r²SCAN run on Zn4InAlO7 (space group P63/mmc) finished: volume per atom = 11.5 Å³/atom
vdW-DF2 run on AgCuCdGeSe4 (space group I-4) finished: volume per atom = 28.7 Å³/atom
r²SCAN+rVV10 run on Tl5TaS4Cl2 (space group Amm2) finished: volume per atom = 30.7 Å³/atom
r²SCAN run on AuCu3-type YIn3 (space group Pm-3m), nonmagnetic calculation finished: volume per atom = 24.6 Å³/atom [expt.: YIn3 (Pm-3m): volume = 24.33 Å³/atom (diffraction)]
r²SCAN run on NaSr3OsO6 (space group R-3c) finished: volume per atom = 14.1 Å³/atom
r²SCAN+rVV10 run on KAgZnTe2 (space group Pnma) finished: volume per atom = 28.4 Å³/atom
GGA-PBEsol run on Hf2Zr2CuZnGa2 (space group R-3m), (2,2) superlattice finished: volume per atom = 17.5 Å³/atom
r²SCAN run on Y2Pd4GeSi3 (space group P-4m2) finished: volume per atom = 17.4 Å³/atom
PET-OMat-S (machine-learned potential) run on CoTe (cobalt monotelluride) (space group P63/mmc) finished: volume per atom = 17.5 Å³/atom
r²SCAN+U run on Fe2F5·2H2O (space group C2/c) finished: volume per atom = 10.4 Å³/atom [expt.: Fe2H4O2F5 (Imma): volume = 10.37 Å³/atom (diffraction)]
r²SCAN+rVV10 run on Rb3Cu2I5 (space group Immm) finished: volume per atom = 35.9 Å³/atom
HSE run on Ge3Si2 (space group Imm2) finished: volume per atom = 21.7 Å³/atom
SevenNet-l3i5 (machine-learned potential) run on Zr6O3N (space group R32), R32 chemical order, 0% hetero-pairs finished: volume per atom = 14.5 Å³/atom
GGA-PBEsol run on MnPt2Al (space group Cmmm), biaxial ε∥ = +2%, (010) plane (remark: not the ground state) finished: volume per atom = 14.4 Å³/atom
GGA-PBEsol run on Mg2ScWO6 (space group R3) finished: volume per atom = 10.8 Å³/atom
r²SCAN run on MoNi3 (space group Pmmn) finished: volume per atom = 11.5 Å³/atom [expt.: volume = 11.90 Å³/atom (diffraction)]